First-principles data

Zn2LaPN4 (I-42m, no. 121) / hybrid DFT (HSE06) / calculated least direct gap 3.75 eV / calculated band gap with spin-orbit coupling 3.21 eV
sodium rhodizonate (NaC3O3) / DFT (r2SCAN) / calculated least direct gap 1.20 eV
VTl3Cs3Br8 (R-3m, no. 166) / hybrid DFT (HSE06) / calculated least direct gap 3.38 eV / calculated band gap with spin-orbit coupling 3.01 eV
Sn2MnBr6 (C2/m, no. 12) / hybrid DFT (HSE06) / calculated least direct gap 3.30 eV / calculated band gap with spin-orbit coupling 3.20 eV
TaPtCoO6 (P42nm, no. 102) / hybrid DFT (HSE06) / calculated least direct gap 2.85 eV / calculated band gap with spin-orbit coupling 2.66 eV
Cm2H4Te (R-3m, no. 166) / DFT (r2SCAN) / calculated least direct gap 1.90 eV
In3Cu3SiSe8 (P-4, no. 81) / hybrid DFT (HSE06) / calculated least direct gap 1.47 eV / density 5.28 g/cm³ / energy above competing phases 12 meV/atom
TlNa3K2O4 (Pnnm, no. 58) / hybrid DFT (HSE06) / calculated least direct gap 2.75 eV / calculated band gap with spin-orbit coupling 2.76 eV / calculated least direct gap with spin-orbit coupling 2.76 eV
K2TcBr6 (Fm-3m) / hybrid DFT (HSE06) / calculated least direct gap 2.50 eV
Cd4GeTeS5 (Cc, no. 9) / hybrid DFT (HSE06) / calculated least direct gap 2.44 eV
In3CuP2S2 (P-4m2, no. 115) / hybrid DFT (HSE06) / calculated least direct gap 1.02 eV / calculated band gap with spin-orbit coupling 1.01 eV
SrV2O5 (Pmmn) / r2SCAN+U / calculated least direct gap 1.73 eV / calculated band gap with spin-orbit coupling 1.68 eV
CdEuGeS4 (Ama2, no. 40) / DFT (r2SCAN) / calculated least direct gap 0.43 eV; vs experiment: band gap = 2.5 eV
WAs2Te2 (R3m) / r2SCAN+D4 / calculated least direct gap 1.13 eV
Cr2BaTl2O8 (R-3m, no. 166) / hybrid DFT (HSE06) / calculated least direct gap 3.59 eV / calculated band gap with spin-orbit coupling 3.52 eV / calculated least direct gap with spin-orbit coupling 3.55 eV
Tl2HgGeTe4 (I-42m) / r2SCAN+rVV10 / calculated least direct gap 0.47 eV / calculated band gap with spin-orbit coupling 0.08 eV
NiCuTl2Cl6 (I4/mmm, no. 139) / r2SCAN+U / calculated least direct gap 1.11 eV / calculated band gap with spin-orbit coupling 1.10 eV
AgCuCs4P2 (C2/m, no. 12) / r2SCAN+rVV10 / calculated least direct gap 1.19 eV
K2SCl6 (Fm-3m, no. 225) / hybrid DFT (HSE06) / calculated least direct gap 2.94 eV / calculated band gap with spin-orbit coupling 2.62 eV
PbAgSr2Cl8 (P-1, no. 2) / hybrid DFT (HSE06) / calculated least direct gap 1.59 eV / calculated band gap with spin-orbit coupling 1.52 eV
PaSr2Cs3Se6 (C2/m, no. 12) / hybrid DFT (HSE06) / calculated least direct gap 2.99 eV / calculated band gap with spin-orbit coupling 2.82 eV / calculated least direct gap with spin-orbit coupling 2.85 eV
AgNi2AsO6 (R3) / hybrid DFT (HSE06) / calculated least direct gap 1.23 eV
AcIClF (R3m, no. 160) / hybrid DFT (HSE06) / calculated least direct gap 4.70 eV / calculated band gap with spin-orbit coupling 4.32 eV / calculated least direct gap with spin-orbit coupling 4.34 eV
SnCsI3 (Pnma, no. 62) / hybrid DFT (HSE06) (remark: it relaxed far from the starting structure) / calculated least direct gap 1.09 eV